First-principles data

manganese hafnium fluoride Mn2HfF8 in No. 12
functional: r2SCAN+U
mean field temperature: 22 K
Curie Weiss temperature: -9.3 K
magnon bandwidth: 2.8 meV
fastest magnon speed: 0.92 km/s

Cr-Co-Ir compound CrCoIr2 in No. 63
functional: DFT (r2SCAN)
plasma frequency: 4.65 eV
rms Fermi velocity: 4.16 ×10⁵ m/s
resistivity times mean free path: 10.3 ×10⁻¹⁶ Ω m²
lowest plasma frequency: 4.33 eV
highest plasma frequency: 4.97 eV
resistivity times mean free path along best axis: 8.84 ×10⁻¹⁶ Ω m²

Mg3MnCl8 in R-3m
functional: r2SCAN+U+rVV10
layer thickness between outermost nuclei: 2.76 Å
layer strain when freed: 0.0 %
layer spacing in the crystal: 5.83 Å
shortest contact between layers: 3.71 Å

R-3m KTbS2(0001) on I41/amd TbAsO4(100)
functional: r2SCAN+rVV10 with HSE06 band edges
remark: 4f levels left out
valence offset (film less substrate): 5.37 eV
conduction offset (film less substrate): 2.51 eV

P-4m2 Si3Ge(210) [diamond structure (310)] covered by P6_3/mmc Tl(10-10)
functional: r2SCAN+rVV10
shortest distance across: 2.78 Å
interface dipole: -1.24 eV

Fe5Mo2SiB2 in No. 127
functional: DFT (r2SCAN)
mean Bader basin volume (Mo): 12.9 Å³
mean Bader basin volume (Fe): 10.2 Å³
mean Bader basin volume (Si): 11.2 Å³
mean Bader basin volume (B): 7.7 Å³

niobium titanium tungsten zirconium oxide glass (Nb0.38Ti0.28W0.18Zr0.16O2.37)
functional: r2SCAN+rVV10
remark: a learned potential made the glass
density: 4.672 g/cm³
Young's modulus: 74.993 GPa
mean coordination of the cations: 5.567
mean bond length: 1.958 Å
formation energy: -2.926 eV/atom

barium iron zirconium oxide Ba2FeZrO6 in No. 225
functional: hybrid DFT (HSE06)
sizes of the largest moments within atomic spheres (Fe): 3.65 μB

Mg2SeTe in No. 156, pressure: 4.5 GPa
functional: revPBE0
calculated band gap: 3.59 eV

Ca-Mg-Ag-Sn compound CaMg2Ag2Sn2 in No. 166, (0001) face, outermost layer half a plane of Ca, subsurface Sn
functional: DFT (r2SCAN)
outer atoms move out from slab middle (Ca): -0.49 Å

V-Cd-Ga compound VCd3Ga3 in No. 166
functional: DFT (PBEsol)
volume: 18.4 Å³/atom

Y5Cu2Ga in I4/mcm
functional: DFT (r2SCAN)
field gradient Vzz (Cu): -3.53 ×10²¹ V/m²
quadrupole coupling size (Cu): 18.8 MHz
highest NQR line (Cu): 9.61 MHz

nickel iron sulfide Ni4FeS4 in No. 121
functional: hybrid DFT (HSE06)
calculated band gap: 0.00 eV

Ta-Nb-W compound Ta2NbW5 in No. 69
functional: rev-vdW-DF2
density of states within about 0.4 eV of the Fermi level: 0.529 states/eV per atom

bismuth vanadium oxide Bi4V2O11 in No. 4
functional: DFT (r2SCAN)
energy above hull: 58 meV/atom
cohesive energy: 4.75 eV/atom
density: 6.43 g/cm³
formation energy with spin-orbit coupling: -1.722 eV/atom

Ba4AsO in No. 8
functional: r2SCAN+rVV10
elastic constant (C46): -2.7 GPa

Sc6SiN4 in I4/mmm, (001) surface
functional: DFT (PBEsol)
surface energy: 1.42 J/m2

P-3m1 Ba5Nb4O15(0001) covered by Fm-3m Pd(111)
functional: r2SCAN+rVV10
remark: this method failed a lab check: work of separation
work of separation: 0.764 J/m²

Pa-3 PdAs2(110) on F-43m BAs(110)
functional: r2SCAN+rVV10 with HSE06 band edges
remark: this method failed a lab check: a barrier's change between two metals on one substrate
electron barrier: 1.58 eV
hole barrier: 0.173 eV

gadolinium nickel aluminum germanide GdNiAl4Ge2 in No. 166
functional: DFT (PBEsol)
density of states within about 0.2 eV of the Fermi level: 0.219 states/eV per atom
spin polarisation near the Fermi level: 7.84 %
largest spin moment on one atom: 6.777 μB

magnesium cadmium mercury telluride MgCd2HgTe4 in No. 82
functional: hybrid DFT (HSE06)
hole mass (harmonic mean over directions): 0.239 m_e

Ni-Cu-Al compound NiCu2Al3 in No. 123
functional: DFT (r2SCAN)
reflectance (450 nm): 64 %
reflectance (550 nm): 64 %
reflectance (633 nm): 65 %
reflectance (650 nm): 65 %

niobium oxide Nb2O3 in No. 148
functional: DFT (r2SCAN)
mean Bader basin volume (Nb): 11.8 Å³
mean Bader basin volume (O): 14.1 Å³

NH4AgMoS4 in No. 82, conduction electrons
functional: r2SCAN + SOC
remark: The undoped crystal's own electrons and holes change the coefficient by 10 μV/K or more up to 10¹⁸ per cm³ at 900 K, and the second set's often at heavier doping and lower temperature too. Those values hang on the gap, and on giving electrons and holes the same relaxation time. r2SCAN usually makes a gap too narrow. HSE06 gives these bands a gap of 2.02 eV
Seebeck coefficient at 600 K (doping 1e+18 per cm³): -716 μV/K
Seebeck coefficient at 600 K (doping 1e+19 per cm³): -518 μV/K
Seebeck coefficient at 600 K (doping 1e+20 per cm³): -323 μV/K
Seebeck coefficient at 600 K (doping 1e+21 per cm³): -154 μV/K

cesium lithium copper chloride Cs2LiCuCl6 in No. 139
functional: r2SCAN + SOC
r2SCAN gap with the coupling: 0.65 eV

ramsdellite TiO2 in No. 62, -1.2% biaxial strain parallel to (100)
functional: hybrid DFT (HSE06)
calculated smallest direct gap: 4.314 eV
energy relative to the unstrained cell: 2.619 meV/atom
mean in-plane stress, positive in tension: -3.102 GPa
lab value: unstrained TiO2 (anatase, I41/amd): smallest direct gap 3.98 eV (experiment quoted from earlier work)

CrTeBr in No. 156
functional: r2SCAN+rVV10
bulk over shear modulus: 1.72
longitudinal sound speed: 2.94 km/s
transverse sound speed: 1.68 km/s
mean sound speed: 1.87 km/s
Debye temperature: 186 K
minimum lattice thermal conductivity: 0.39 W/(m K)

calcium nitride Ca3N2 in No. 194
functional: r2SCAN50
calculated band gap: 4.01 eV
lab value: Ca3N2 (α, anti-bixbyite, Ia-3): band gap 1.55 eV

yttrium hafnium zirconium phosphide Y4Hf3ZrP4 in No. 12
functional: PET-OMat-S (machine-learned potential)
lowest optical phonon at the zone centre (negative if imaginary): 47.06 cm⁻¹

Tl3UNp2Te6 in C2/m
functional: r2SCAN+rVV10
effective density of valence states at 300 K: 1.5e+19 per cm³
distance to the next valence band of its spin: 0.08 eV
distance to the valence top of the other spin: 0.61 eV

V-Fe compound VFe4 in No. 87
functional: r2SCAN + SOC
orbital moments (spins along c, V): -0.028 μB
orbital moments (spins along a, V): -0.026 μB

2D heterostructure Mo0.5W0.5Te2/MoSTe
functional: r2SCAN+rVV10 with HSE06 band edges
remark: this method failed a lab check: barrier for holes
hole barrier from the lower sheet into the upper: 0.137 eV